Calculated properties

Q: What does DFT-PBEsol give for Pb7ZnTe8 [Pmmm]?
A: The volume per atom is 32.1 Å³/atom.

Task: estimate the DFT-r2SCAN result for Ag4AuPd4 [#139].
Answer: B_0 142 GPa

Task: estimate the DFT-r2SCAN result for AgAu3Sn3 [R-3].
Answer: B_0 65 GPa

Task: estimate the r2SCAN+U+rVV10 result for AuF6Ti [#2].
Answer: magnetization M 0.00 μB/atom

Task: estimate the DFT (LDA) result for Al2Co4GaSn [#47].
Answer: magnetization M 0.20 μB/atom

Task: estimate the DFT (LDA) result for Ta5W [#123].
Answer: volume per atom 16.8 Å³/atom

Task: estimate the r2SCAN with spin–orbit coupling result for AgFeLa2N [#123].
Answer: orbital moment μ_L of Fe for spins parallel to the c axis 0.060 μ_B

Task: estimate the DFT-r2SCAN result for F5InZn [#15].
Answer: electric field gradient V_zz at Zn -6.56 ×10²¹ V/m², electric field gradient asymmetry η at the zinc nucleus 0.22, magnitude of the Zn quadrupole coupling constant 19.4 MHz, highest pure quadrupole resonance frequency of zinc 5.75 MHz, electric field gradient V_zz at In 8.27 ×10²¹ V/m² and electric field gradient asymmetry η at the indium nucleus 0.47

Task: estimate the rVV10 result for S5SeTi3 [#8].
Answer: E_f -1.38 eV atom⁻¹

Q: What does DFT-r2SCAN give for CaFeSi3 [#107]?
A: The resistivity × MFP, worst axis is 34.7 ×10⁻¹⁶ Ω m².

Q: What does r2SCAN+rVV10 give for BFO4Pb3 [#57]?
A: The B_0 is 44 GPa.

Q: What does DFT-r2SCAN give for AuCuMg3RhY3 [#174]?
A: The per-atom electron population of the occupied Y(4d) states is 2.3, the yttrium 4d band centre (filled states only, Fermi level at zero) is -1.94 eV, the per-atom electron population of the occupied Rh(4d) states is 8.6, the rhodium 4d band centre (filled states only, Fermi level at zero) is -2.44 eV, the per-atom electron population of the occupied Cu(3d) states is 9.8 and the copper 3d band centre (filled states only, Fermi level at zero) is -3.21 eV.

Q: What does DFT-r2SCAN give for MnCo3 [Fm-3m]?
A: The magnetization M is 2.27 μB/atom.
In the lab, Co0.75Mn0.25 (alloy, Fm-3m) shows a saturation moment per atom of 0.5 μB (magnetisation).

Q: What does DFT-r2SCAN give for LiSr3Cd [Cmcm]?
A: The imaginary part of the interband dielectric function at 3 eV is 4.1 and the imaginary part of the interband dielectric function at 5 eV is 1.7.

Task: estimate the DFT-r2SCAN result for CNNaO [#160].
Answer: powder SHG coefficient 0.86 pm/V, d_max for E(2ω) ∥ E(ω) 1.79 pm/V and Miller coefficient 0.582 pm/V

Task: estimate the r2SCAN+rVV10 with HSE06 band edges result for a film of YF3(111) on ThNiSn(110).
Answer: valence-band edge of YF3 above that of ThNiSn -7.16 eV and conduction-band edge of YF3 above that of ThNiSn 2.93 eV

Task: estimate the r2SCAN+U result for Hg3MoSe2F6 [P-1].
Answer: magnetic polarization J 0.10 T

Q: What does DFT-r2SCAN give for Al3Mg2MnS8 [#166]?
A: The shear elastic modulus is 24.0 GPa, the E is 65.7 GPa, the Poisson ratio is 0.37, the density ρ is 2.76 g cm⁻³, the bulk modulus is 84.5 GPa and the universal anisotropy index (5G_V/G_R + K_V/K_R − 6) is 8.7.

Q: What does r2SCAN+rVV10 give for C4H6B12Cs2I12N2 [#12]?
A: The electric field gradient V_zz at Cs is 6.56 ×10²¹ V/m², the electric field gradient asymmetry η at the cesium nucleus is 0.40, the magnitude of the Cs quadrupole coupling constant is 0.544 MHz, the highest pure quadrupole resonance frequency of cesium is 0.115 MHz, the electric field gradient V_zz at N is -7.29 ×10²¹ V/m² and the electric field gradient asymmetry η at the nitrogen nucleus is 0.00.

Q: What does r2SCAN+rVV10 give for ThTe(110) on top of Co2B(101)?
A: The W_sep is 3.13 J/m², the shortest nearest-neighbour distance across the interface is 2.51 Å and the contact potential difference V_CPD is -1.88 eV.

Task: estimate the DFT-r2SCAN result for CrFe11Si4 [#166].
Answer: mean Cr Bader volume 9.6 Å³, mean Fe Bader volume 10.7 Å³ and mean Si Bader volume 12.5 Å³

Task: estimate the DFT-r2SCAN result for Eu6NpO12 [R-3].
Answer: minimum Np–O interatomic distance 2.07 Å and minimum Eu–O interatomic distance 2.24 Å

Q: What does r2SCAN with HSE06 band edges give for In substituting for Zn (In_Zn) in HO8P2RbZn2 [#2] (site 2i at 0.31 0.39 0.89)?
A: The (-1/+1) transition level above the valence band is 4.01 eV and the (-1/+1) transition level below the conduction band is 1.94 eV.

Task: estimate the DFT-r2SCAN result for MnSi2Zr [#71].
Answer: imaginary part of the interband dielectric function at 3 eV 16 and imaginary part of the interband dielectric function at 5 eV 13